Calculated properties

Crystal; Space group; System; Theory; Cell volume per atom [Å³/atom]; experiment
SrMg₂AsSb; #156; -; vdW-DF; 29.2; -
Na2ThAs2; P-3m1; -; PBEsol; 25.8; -
Nb₂Tl; #139; -; r²SCAN; 19.7; -
Y₄Bi₂SbSe; #10; -; r2SCAN+rVV10; 28.9; -
LaPtO3; Pbcm; -; r²SCAN; 15.0; -
HfSn₄Ta₃S₈; #194; -; r2SCAN+rVV10; 21.1; -
In₁₂V(PF₆)₁₁F₆; #164; -; r²SCAN; 15.0; -
ordered InSb₀.₅As₀.₅; #123; (3,3) superlattice; MACE-MPA-0 (machine-learned potential); 26.1; -
C₁₉H₁₆N₂O; #2; -; r2SCAN+rVV10; 9.3; -
NaCu₉; #147; -; r2SCAN+rVV10; 14.7; -
KAuCl3; P21/c; -; r2SCAN+rVV10; 26.9; -
MgFeAl6Si2O12(BO3)2; Pmc21; -; r2SCAN+U; 11.0; -
Cr₂NiAu₃Pd₂; #69; -; SevenNet-0 (machine-learned potential); 15.7; -
CaCeH5; I41md; -; r²SCAN; 11.4; -
KInBr₃; #146; -; WC; 35.5; -
ZrIrCu; Cmcm; -; r²SCAN; 16.4; -
AgPtIO₆; #163; -; r²SCAN; 13.3; -
Y3Co2Ga; P4/mmm; -; r²SCAN; 20.7; -
NaScCl₄; #15; -; r2SCAN+rVV10; 25.2; NaScCl4 (Pbcn): volume 25.52 Å³/atom (diffraction)
AgB₂PO₆; #15; -; r2SCAN+rVV10; 11.1; -
Pd; -; uniaxial strain ∥ [111]: -0.8%; BLYP; 16.2; unstrained Pd (Fm-3m): volume 14.71 Å³/atom (diffraction)
CdTe; -; uniaxial strain ∥ [111]: +0.5%; PET-MAD-S 1.6 (machine-learned potential); 35.2; unstrained CdTe (F-43m): volume 34.01 Å³/atom (diffraction)
TaV₂Mo₅; #139; -; HISS; 14.9; -
Cu₆ZnO₈; #225; uniaxial strain ∥ [111]: -1%; PBEsol; 12.2; -
Nb₁₀Pb₇; #162; -; r²SCAN; 21.2; -
La₂IrCu₃; #69; -; r²SCAN; 20.9; -
MgMo₄Rh₅; #123; -; r²SCAN; 14.6; -
RbOsO₃; #194; -; r²SCAN; 16.7; -
InAsTe₃; #11; -; r2SCAN+rVV10; 30.1; -
TaMoCN; #160; -; PBEsol; 10.6; -
YSi; Cmcm; -; r²SCAN; 21.8; -
La₈Ir₅Pd; #82; -; r²SCAN; 26.3; -